Q: What unit cell volume has been measured for CrTe (NiAs type (B8), P63/mmc, Z = 2, X-ray powder diffraction)?
A: 83.79 Å³, or 20.95 Å³ per atom.

Q: What unit cell volume has been measured for InTe (cubic rocksalt, Fm-3m, 8 atoms per cell, 300 K, powder X-ray diffraction)?
A: 236 Å³, or 29.50 Å³ per atom.

Q: What unit cell volume has been measured for Y(Fe2Si)2 (P42/mnm, 14 atoms per cell, polycrystal, 100 K, neutron powder diffraction)?
A: 194.7 Å³, or 13.90 Å³ per atom.

Q: What unit cell volume has been measured for C11H8N4 (P21/m, 46 atoms per cell, 293 K, diffraction)?
A: 477.8 Å³, or 10.39 Å³ per atom.

Q: What unit cell volume has been measured for Ag2ZnCrF7 (Imma, Z = 4, powder)?
A: 582.8 Å³, or 13.25 Å³ per atom.

Task: give the experimental result for Rb2O3 (Pu2C3 type, I-43d, 40 atoms per cell).
Answer: unit cell volume 809.6 Å³, or 20.24 Å³ per atom

Task: give the experimental result for SnSb2Te4 (trigonal, R-3m, hexagonal axes, 21 atoms per cell).
Answer: unit cell volume 665 Å³, or 31.67 Å³ per atom

Task: give the experimental result for NdMg2 (Fd-3m, 24 atoms per cell, 4 K, neutron powder diffraction).
Answer: unit cell volume 650.1 Å³, or 27.09 Å³ per atom